{"formula": "AgI2Tl", "sg": "I4/mcm, no. 140", "observed": "volume 33.30 Å³/atom (diffraction)", "xc": "DFT (PBEsol)", "volume [Å³ per atom]": 32}
{"formula": "ScMoO4", "sg": "C2/m", "xc": "r2SCAN meta-GGA", "net magnetic moment [μB per atom]": 0.0}
{"formula": "Ho2NBr3", "sg": "C2/m", "xc": "optB86b-vdW", "density [g/cm³]": 6.47, "energy above competing phases [meV/atom]": -11}
{"formula": "C7F2O3Sr2", "sg": "Amm2, no. 38", "xc": "r²SCAN+rVV10", "bulk modulus [GPa]": 73}
{"formula": "Fe3Mn4S8", "sg": "I-4m2, no. 119", "xc": "r²SCAN+rVV10", "formation energy [eV per atom]": -0.8}
{"formula": "Bi2LuO8Re", "sg": "C2, no. 5", "xc": "r2SCAN meta-GGA", "net magnetic moment [μB per atom]": 0.0}
{"formula": "BiISr2", "sg": "R-3m, no. 166", "xc": "HSE06 hybrid DFT", "calculated least direct gap [eV]": 1.58}
{"formula": "Fe4ScTa", "sg": "F-43m, no. 216", "case": "double counting: fixed, kelvin: 600", "xc": "PBEsol+DMFT at 600 K with a fixed double counting, paramagnetic", "paramagnet's gap by DMFT [eV]": 0.0, "mass enhancement by DMFT": 2.0, "electronic heat capacity coefficient γ by DMFT, per formula unit [mJ/(mol K²)]": 52.0, "paramagnet's largest lasting local moment along one axis by DMFT [μB]": 0.8, "largest instantaneous local moment along one axis by DMFT [μB]": 1.97}
{"formula": "AlBN2", "sg": "P-4m2, no. 115", "xc": "DFT (PBEsol)", "elastic constant C33 [GPa]": 516.2, "elastic constant C44 [GPa]": 212.9, "Poisson's ratio (Hill average)": 0.228, "Vickers hardness (empirical estimate) [GPa]": 26.94, "longitudinal speed of sound in a polycrystal [km/s]": 12.23, "transverse speed of sound in a polycrystal [km/s]": 7.256}
{"formula": "BiLaO2Te", "sg": "I4mm, no. 107", "xc": "r²SCAN+rVV10", "net magnetic moment [μB per atom]": 0.0}
{"formula": "ordered Mg0.5Hg0.5Se0.5Te0.5", "sg": "R3m, no. 160", "xc": "r²SCAN0", "calculated band gap [eV]": 1.9}
{"formula": "ordered Hf0.75Zr0.25N", "sg": "P4/mmm, no. 123", "xc": "r2SCAN meta-GGA", "remark": "doubtful: it includes the strain energy of another functional's geometry", "formation energy [eV per atom]": -2.0}
{"formula": "HInO2", "sg": "Pmn2_1, no. 31", "observed": "volume 9.80 Å³/atom (diffraction)", "xc": "DFT-LDA", "volume [Å³ per atom]": 10}
{"formula": "Br2Pb3Se2", "sg": "R-3m, no. 166", "xc": "HSE06+D3", "formation energy [eV per atom]": -0.7}
{"formula": "AuCuPd2", "sg": "P3m1, no. 156", "case": "fixed Pd2CuIn cell", "xc": "r2SCAN meta-GGA", "remark": "doubtful", "density of states within about 0.2 eV of the Fermi level [states/eV per atom]": 0.691}
{"formula": "alpha-BeO", "observed": "band gap 10.5 eV (300 K, average over anisotropy)", "xc": "GW (G0W0 from PBE)", "calculated band gap [eV]": 10.4}
{"formula": "BaBr4Pb", "sg": "P2_1/m, no. 11", "xc": "r²SCAN+rVV10", "density [g/cm³]": 5.76, "energy above competing phases [meV/atom]": 9, "cohesive energy [eV/atom]": 3.67}
{"formula": "NbO8Ti2W", "sg": "Imm2, no. 44", "xc": "PET-MAD-S 1.6 (machine-learned potential)", "remark": "without LO-TO splitting", "highest zone-center phonon frequency [cm⁻¹]": 714}
{"formula": "VAs", "sg": "P63/mmc", "xc": "SevenNet-0 (machine-learned potential)", "volume [Å³ per atom]": 15}
{"formula": "GaAlO3", "sg": "Cm", "case": "-1.6% biaxial strain in the (001) plane", "xc": "DFT (PBE)", "lattice constant a [Å]": 11.99, "lattice constant b [Å]": 2.963, "lattice constant c [Å]": 5.844, "density [g/cm³]": 4.766, "mean distance to the nearest neighbour [Å]": 1.834, "shortest distance from Ga to its first shell of neighbours [Å]": 1.832}
{"formula": "GaMgZn", "sg": "P6_3mc, no. 186", "xc": "r2SCAN meta-GGA", "share of sunlight that a flat surface absorbs [%]": 27, "plasmonic quality −ε1/ε2 at 300 nm": 1.88, "reflectance at 300 nm [%]": 77, "transmittance of daylight through a film 10 nm thick [%]": 11, "contrast of the reflectance between polarisations at 300 nm [points]": 9}
{"formula": "CuIn2", "sg": "Fm-3m, no. 225", "xc": "r²SCAN with the coupling to phonons", "Sommerfeld coefficient γ in r2SCAN [mJ/(mol K²)]": 2.98}
{"formula": "Cs2Cu3Se3", "sg": "Cm, no. 8", "xc": "r²SCAN+rVV10", "least plasma energy over polarisations [eV]": 0.19, "share of sunlight that a flat surface absorbs [%]": 72, "plasmonic quality −ε1/ε2 at 633 nm": 0.00, "reflectance at 633 nm [%]": 7}
{"formula": "Hf7N2O11", "sg": "C2/m, no. 12", "xc": "DFT (PBE)", "net magnetic moment [μB per atom]": 0.0}
{"formula": "N2SY2Zn", "sg": "P6_3/mmc, no. 194", "xc": "r2SCAN meta-GGA", "density [g/cm³]": 4.62, "energy above competing phases [meV/atom]": 27, "cohesive energy [eV/atom]": 5.31}
{"formula": "LaNaO6Ru2", "sg": "R32, no. 155", "xc": "r2SCAN meta-GGA", "largest atomic moment [μB]": 1.12, "magnetisation [T]": 0.40, "size of the spin polarisation at Fermi level [%]": 100, "lead of parallel spins over the best other order [meV per magnetic atom]": 55.3}
{"formula": "wurtzite OZn", "case": "(0001) biaxial strain, ε = -2.4%", "xc": "PET-MAD-S 1.6 (machine-learned potential)", "energy relative to the unstrained cell [meV/atom]": 9.695, "mean in-plane stress, positive in tension [GPa]": -5.507}
{"formula": "SnPO3F", "sg": "Cc", "observed": "SnPO3F (P21/c): volume 14.88 Å³/atom (diffraction)", "xc": "r2SCAN meta-GGA", "volume [Å³ per atom]": 17}
{"formula": "CsReS4", "sg": "I4_1/amd, no. 141", "xc": "DFT (PBE)", "density [g/cm³]": 3.388, "mean distance to the nearest neighbour [Å]": 2.441, "lattice constant a [Å]": 6.789, "lattice constant c [Å]": 19.03, "mean distance from the S site to its first shell of neighbours [Å]": 2.155}
{"formula": "PdSiTi", "sg": "P4/nmm, no. 129", "xc": "MACE-MPA-0 (machine-learned potential)", "volume [Å³ per atom]": 16}
{"formula": "NiO2Rb", "sg": "I-42d, no. 122", "xc": "r2SCAN meta-GGA", "formation energy [eV per atom]": -1.2}
{"formula": "CuF4Li", "sg": "I4/mcm, no. 140", "xc": "HSE06 hybrid DFT", "calculated least direct gap [eV]": 3.74}